Simulation summary

formula, space group, method, atomic volume [Å³/atom], observed
LuHSe, P-6m2, r²SCAN, 15, -
Pd2Co, Immm, MEAM (force field), 13, -
hexagonal SnPt, -, r²SCAN+rVV10, 20, volume 19.91 Å³/atom (diffraction)
RuNbCrSe6, C222_1, r²SCAN+rVV10, 22, -
UKRb2Cl8, P2/m, r²SCAN+U, 38, -
Cu2CdGeTe4, I-42m, r²SCAN, 29, -
ZrSCl3, P2/c, r²SCAN+rVV10, 26, -
C23H27N3O3S, P1, r²SCAN+rVV10, 9, -